Simulation summary

| crystal | symmetry | case | theory | remark | result | lab value |
|---|---|---|---|---|---|---|
| Ba2AgAu3Ge4 | P-4m2 | - | DFT (r2SCAN) | - | nearest neighbours (Au–Ge) 2.65 Å; nearest neighbours (Ag–Ge) 2.69 Å; nearest neighbours (Ba–Ge) 3.51 Å | - |
| C1 Hf1 In1 Sc2 | No. 123 | - | DFT (r2SCAN) | - | absorption of a small sphere in water (400 to 700 nm) 8.5 μm²/μm³; absorption of a small sphere in water (700 to 1350 nm) 2.1 μm²/μm³ | - |
| Ca1 Pd4 Sc2 Zn1 | No. 166 | - | DFT (r2SCAN) | metallic, and in good metals electrons carry most of the heat | bulk over shear modulus 2.74; longitudinal sound speed 3.71 km/s; transverse sound speed 1.84 km/s; mean sound speed 2.06 km/s; Debye temperature 235 K; minimum lattice thermal conductivity 0.60 W/(m K) | - |
| Ag2 F11 Sr1 | No. 140 | - | DFT (r2SCAN) | - | electron density of states mass 2.8 m_e; effective density of conduction states at 300 K 1.2e+20 per cm³; distance to the next conduction band of its spin 0.00 eV; hole mass 1.7 m_e; hole density of states mass 11 m_e; effective density of valence states at 300 K 8.8e+20 per cm³ | - |
| Fe4Co8GaSi3 | Pm-3m | - | DFT (r2SCAN) | - | volume 11.1 Å³ per atom | - |
| Nb3W electrode on amorphous HfO2 | - | - | r²SCAN with HSE06 band edges | a learned potential made the glass; doubtful | hole barrier 4.088 eV | - |
| V17 Zr2 | No. 166 | - | DFT (r2SCAN) | - | mean Bader basin volume (Zr) 15.6 Å³; mean Bader basin volume (V) 14.7 Å³ | - |
| Ag1 Pt4 U1 | No. 216 | - | WC | doubtful: the cells may be in different spin or electronic states, so their differences needn't come from the stated change | density of states within about 0.2 eV of the Fermi level 1.225 states/eV per atom | - |
| Bi1 Ga1 Mg1 | No. 216 | - | r²SCAN+rVV10 | - | band centre from the valence band top (filled shells, Bi 6p) -2.36 eV | - |
| Al5 O12 Sc3 | No. 230 | - | DD-RSH-CAM | - | calculated band gap 7.70 eV | - |
| Pt2 Y1 Zr1 | No. 11 | - | DFT (r2SCAN) | metallic, and in good metals electrons carry most of the heat | bulk over shear modulus 3.88; longitudinal sound speed 3.98 km/s; transverse sound speed 1.74 km/s; mean sound speed 1.97 km/s; Debye temperature 214 K; minimum lattice thermal conductivity 0.55 W/(m K) | - |
| Ba3GeCl2 | Immm | - | hybrid DFT (HSE06) | - | calculated band gap 0.00 eV | - |
| Sr2GeTe2S2 | P21/m | - | r²SCAN+rVV10 | - | vibrational free energy (50 K) 26 meV/atom; vibrational free energy (100 K) 20 meV/atom; vibrational free energy (200 K) -6 meV/atom; vibrational free energy (298 K) -42 meV/atom; vibrational free energy (600 K) -196 meV/atom; vibrational free energy (1000 K) -461 meV/atom | - |
| CoCuSn8 | C222 | - | optPBE-vdW | - | volume 24.2 Å³ per atom | - |
| Ca3 Ni2 Zn9 | No. 71 | - | DFT (r2SCAN) | - | field gradient Vzz (Ni) 2.09 ×10²¹ V/m²; field gradient's asymmetry (Ni) 0.93; quadrupole coupling size (Ni) 8.20 MHz; highest NQR line (Ni) 4.65 MHz | - |
| BaSrSb2O4Cl2 | Amm2 | - | MACE-MPA-0 (machine-learned potential) | - | transverse speed of sound in a polycrystal 2.204 km/s; elastic Debye temperature 265.2 K | - |
| Pm-3m SrZrO3(110) on P-4m2 InGaP2(100) [zincblende (110)] | - | - | r²SCAN+rVV10 | - | work of separation 1.42 J/m²; shortest distance across 1.89 Å; interface dipole -1.18 eV | - |
| Ca2 Rh1 Sn2 | No. 12 | - | DFT (r2SCAN) | - | elastic constant (C44) 29.8 GPa; elastic constant (C55) 27.7 GPa; elastic constant (C66) 22.0 GPa; elastic constant (C15) 1.0 GPa; elastic constant (C25) 6.3 GPa; elastic constant (C35) -1.4 GPa | - |
| Ag8 Ni1 | No. 139 | - | DFT (r2SCAN) | - | density of states within about 0.2 eV of the Fermi level 0.312 states/eV per atom | - |
| H2 Li1 O2 P1 | No. 12 | positive charge carriers (holes) | r²SCAN + SOC | The holes are so heavy that they may hop rather than move in bands, which the calculation assumes | highest power factor over relaxation time (300 K) 10 ×10¹⁰ W/(m K² s); highest power factor over relaxation time (600 K) 14 ×10¹⁰ W/(m K² s); highest power factor over relaxation time (900 K) 15 ×10¹⁰ W/(m K² s) | - |
| Be1 Se1 | No. 164 | - | r²SCAN+rVV10 shifted to the HSE06 gap | - | refractive index at long wavelengths 2.30; electronic permittivity 5.27; refractive index at 589 nm 2.37; birefringence at long wavelengths 0.029; birefringence at 589 nm 0.032; Abbe number 25 | Be1 Se1 (F-43m): electronic permittivity 6.1 |
| Co4 Hf1 Zn1 | No. 216 | - | DFT (r2SCAN) | - | field gradient Vzz (Hf) 0.00 ×10²¹ V/m²; field gradient Vzz (Co) -4.06 ×10²¹ V/m²; field gradient's asymmetry (Co) 0.00; quadrupole coupling size (Co) 41.2 MHz; highest NQR line (Co) 8.83 MHz; field gradient Vzz (Zn) 0.00 ×10²¹ V/m² | - |
| ordered In0.375Ga0.625 | No. 123 | - | DFT (r2SCAN) | - | absorption of a small sphere in water (400 to 700 nm) 2.4 μm²/μm³; absorption of a small sphere in water (700 to 1350 nm) 0.59 μm²/μm³ | - |
| Ca2ZnAsN | P21/m | - | r²SCAN + SOC | - | valence spin splitting 0.00 meV; valence spin splitting coefficient α 0.00 eV Å; conduction spin splitting 0.00 meV; conduction spin splitting coefficient α 0.00 eV Å | - |